DFT results

We ran r2SCAN meta-GGA on monoclinic Tm2Co3Si5 (C2/c) and found that its modulus of rigidity (G) is 94.6 GPa, its E-modulus is 236 GPa, its Poisson's ratio (μ) is 0.25, its ρ_calc is 7.63 g/cm^3, its bulk modulus is 154 GPa and its universal elastic anisotropy index is 0.14.
When monoclinic La5Mg8Sn8 (C2/m) is calculated with r2SCAN meta-GGA, the modulus of rigidity (G) is 35.1 GPa, the E-modulus is 85.9 GPa, the Poisson's ratio (μ) is 0.22, the ρ_calc is 5.13 g/cm^3, the bulk modulus is 51.8 GPa and the universal elastic anisotropy index is 0.29.
When Sc3HfAu4 (R-3m) is calculated with r2SCAN meta-GGA, the modulus of rigidity (G) is 37.8 GPa, the E-modulus is 103 GPa, the Poisson's ratio (μ) is 0.36, the ρ_calc is 11.8 g/cm^3, the bulk modulus is 118 GPa and the universal elastic anisotropy index is 0.79.
When Sr2LaAgTe4 (P2/m) is calculated with r²SCAN+rVV10, the modulus of rigidity (G) is 19.1 GPa, the E-modulus is 49.7 GPa, the Poisson's ratio (μ) is 0.30, the ρ_calc is 5.64 g/cm^3, the bulk modulus is 42.2 GPa and the universal elastic anisotropy index is 0.66.
We ran r²SCAN+rVV10 on Na3AgTe2 (Ibam) and found that its modulus of rigidity (G) is 8 GPa and its E-modulus is 20 GPa.
When full-Heusler Fe2NbAl (Fm-3m) is calculated with r2SCAN meta-GGA, the modulus of rigidity (G) is 148 GPa and the E-modulus is 365 GPa.
We ran r2SCAN meta-GGA on Sc4RhPd3 (P4/mmm) and found that its modulus of rigidity (G) is 38.1 GPa, its E-modulus is 104 GPa, its Poisson's ratio (μ) is 0.36, its ρ_calc is 7.13 g/cm^3, its bulk modulus is 128 GPa and its universal elastic anisotropy index is 0.34.
When AlB2-type ScB2 (P6/mmm) is calculated with r2SCAN meta-GGA, the modulus of rigidity (G) is 204 GPa, the E-modulus is 455 GPa, the Poisson's ratio (μ) is 0.11, the ρ_calc is 3.67 g/cm^3, the bulk modulus is 195 GPa and the universal elastic anisotropy index is 0.08. Experimentally, it has a Young's modulus of 480 GPa (experiment quoted from Levchenko et al.), a density of 3.642 g/cm³ (AlB2 type) and a bulk modulus of 196 GPa (powder, high-pressure X-ray diffraction).
When monoclinic CsTlBa2V2O8 (P2_1) is calculated with r2SCAN meta-GGA, the modulus of rigidity (G) is 24 GPa and the E-modulus is 62 GPa.
We ran r²SCAN+rVV10 on orthorhombic C5H9N2O8Tm (C222_1) and found that its modulus of rigidity (G) is 15.9 GPa, its E-modulus is 43.0 GPa, its Poisson's ratio (μ) is 0.35, its ρ_calc is 2.65 g/cm^3, its bulk modulus is 46.0 GPa and its universal elastic anisotropy index is 1.1.
We ran r2SCAN meta-GGA on hexagonal K6CdO4 (P6_3mc) and found that its modulus of rigidity (G) is 17.3 GPa, its E-modulus is 45.1 GPa, its Poisson's ratio (μ) is 0.31, its ρ_calc is 3.18 g/cm^3, its bulk modulus is 38.8 GPa and its universal elastic anisotropy index is 0.04.
When trigonal MnCoCuGe2 (P3m1) is calculated with r2SCAN meta-GGA, the modulus of rigidity (G) is 64 GPa and the E-modulus is 164 GPa.